Simulation summary

r2SCAN+rVV10 gives As1 Rb1 (P2₁2₁2₁) an a-axis electron effective mass of 0.26 m_e, an effective mass of electrons along the crystallographic c axis of 0.69 m_e and an electron mass parallel to the b-axis of 1.5 m_e.
r2SCAN+U+rVV10 gives VO(SO4)·3H2O (P21/c) a CBM effective mass of 38.00 m_e.
r2SCAN with HSE06 band edges gives N_S in orthorhombic perovskite calcium zirconium sulfide (site 4c at 0.46 0.25 0.63, in the growth that favours it most) a formation energy (charge +3, Fermi level at VBM) of 1.00 eV, a formation energy (charge +2, Fermi level at VBM) of 1.61 eV, a formation energy (charge +1, Fermi level at VBM) of 2.35 eV and a formation energy (charge -1, Fermi level at VBM) of 2.73 eV.
r2SCAN+U predicts that Fe3B7O13F (R3c) has a formation enthalpy of -2.46 eV per atom.
r2SCAN gives AgAu4 (C2/m) a cell volume per atom of 17.5 Å³/atom.
r2SCAN gives Ce5 La1 N6 (C2/m) a shear modulus of elasticity of 77.2 GPa, a Young's modulus E of 191 GPa, a Poisson ratio (ν) of 0.24, a crystallographic density D_x of 7.65 g cm⁻³, a modulus of hydrostatic compression of 122 GPa and a universal anisotropic index of 0.01.
r2SCAN+D3(BJ) gives Ga4 S2 Se1 Te1 (Cm) (-1% biaxial strain in the (100) plane) a lowest zone-centre optic mode frequency (negative when imaginary) of 60.26 cm-1.
r2SCAN+SOC predicts that FePt6Cu2 (P42/mnm) has an anisotropy constant K of -1.20 MJ/m³, an anisotropy energy E_ani of -0.96 meV per magnetic atom and a spin contribution to the magnetization of 0.43 T.
r2SCAN gives Ca2 Mg1 Zn16 (R3m) (remark: metallic, and in good metals electrons carry most of the heat) a ratio of bulk to shear moduli (K/G) of 1.70, a compressional wave velocity of 4.67 km s⁻¹, a v_t of 2.68 km s⁻¹, a mean sound velocity v_m of 2.98 km s⁻¹, a Debye temperature of 351 K and a lower limit of lattice thermal conductivity of 0.88 W m-1 K-1.
r2SCAN+SOC gives Ba2Ca2P2O (I4/mmm) (remark: The undoped crystal's own electrons and holes change the coefficient by 10 μV/K or more up to 10¹⁸ per cm³ at 900 K, and the second set's often at heavier doping and lower temperature too. Those values hang on the gap, and on giving electrons and holes the same relaxation time. r2SCAN usually makes a gap too narrow. HSE06 gives these bands a gap of 1.09 eV) an intrinsic S at 600 K of -145 μV K⁻¹ and an intrinsic S at 900 K of -143 μV K⁻¹.
Boltzmann equation in r2SCAN gives zabuyelite (dilithium carbonate) (C2/c) a fractional contribution of intermode tunnelling to κ_ph at T = 300 K from the phonon Boltzmann equation in r2SCAN of 6.36 %, a r2SCAN Boltzmann-transport lattice thermal conductivity anisotropy (highest/lowest direction) at 300 K of 2.17, a minimum over directions of the lattice thermal conductivity κ_l at 300 K from r2SCAN Boltzmann transport of 4.30 W m-1 K-1, an average relative linewidth ⟨Γ/ω⟩ at 300 K from the r2SCAN phonon Boltzmann equation of 3.51 % and a κ_l,avg at T = 300 K (r²SCAN) of 6.85 W m-1 K-1. When it is measured, the thermal conductivity is 1.463 W/(m K) (solid).
BLYP predicts that zinc chromite (Fd3̄m) has a cell volume per atom of 10.9 Å³/atom. Measurements on it find a volume of 10.32 Å³/atom (298 K, diffraction).
r2SCAN gives N8 Si1 Ti7(111) surface (Fm3̄m) (terminated by 2 N (out of 3 N), with Ti₃Si beneath and, on the other side, terminated by N (out of 3 N), with N beneath) a mean surface energy γ of 2.56 J/m2 and a mean tensile surface stress averaged over in-plane directions of 0.8 N/m.
r2SCAN+U+rVV10 gives Br6 Cr1 K2 Na1 (P2₁/c) an energy above the ground-state hull of 4 meV per atom and a crystallographic density D_x of 3.63 g cm⁻³.
r2SCAN gives thallium antimonide (Fm3̄m) a bulk elastic modulus of 46 GPa.
HSE06 predicts that Pt1 S6 Se2 Zr3 (R3̄m) (-0.8% uniaxial strain along [0001]) has a ⟨ε_⊥⟩ of 0.170 %.
r2SCAN+rVV10 shifted to the HSE06 gap gives K1 La1 S4 Ti1 (P2₁/m) a direct absorption edge (α = 1 μm⁻¹) of 3.25 eV, a computed energy difference ΔE (absorption onset minus band gap) of 0.22 eV, a direct absorption edge (α = 10 μm⁻¹) of 3.48 eV, an α_dir(589 nm) of 0.00 per μm and an ideal solar cell efficiency for a 0.5 μm thick absorber with direct absorption only of 2.5 %.
r2SCAN predicts that YSc12In3 (P4/mmm) has a mean Bader basin volume V_Bader of Y of 25.1 Å^3, a mean Bader basin volume V_Bader of Sc of 19.4 Å^3 and a mean Bader basin volume V_Bader of In of 41.1 Å^3.
PBEsol gives Ba1 Ca3 Se4 (P4/mmm) a low-frequency dielectric constant of 15.9.
r2SCAN+rVV10 gives At4 Si1 Sr4 (C2/m) a Si-site V_zz of 0.65 ×10²¹ V/m² and an asymmetry parameter of the electric field gradient at Si of 0.90.
r2SCAN+rVV10 with HSE06 band edges gives the Bi₂Te₃(0001) (R3̄m)/ZrS₂(0001) (P3̄m1) heterojunction a valence band offset E_v(Bi₂Te₃) − E_v(ZrS₂) of 1.08 eV.
r2SCAN predicts that Ge2 Si1 Sn2 (R3m) (at 8 GPa) has a lowest zone-centre optic mode frequency (negative when imaginary) of 22.75 cm-1.
HSE03 gives V_Mg[0] (site 2 of 4) in In2 Mg9 Sn1 (P4/mmm) (24-atom cell) a mean density of states in a window of roughly ±0.4 eV centred on E_F of 0.380 states/eV per atom.
r2SCAN+rVV10 gives a-Ge₂₃Si₁₈Sb₁₈Se₄₁ (at.%) (remark: a learned potential made the glass; its conductivities tend to be high) a minimum thermal conductivity κ_min at 300 K from the Cahill model of 0.35 W m-1 K-1, a Cahill-Pohl minimum thermal conductivity at high temperature of 0.36 W m-1 K-1, a longitudinal wave velocity of 2.82 km s⁻¹ and a transverse sound velocity v_t of 1.59 km s⁻¹.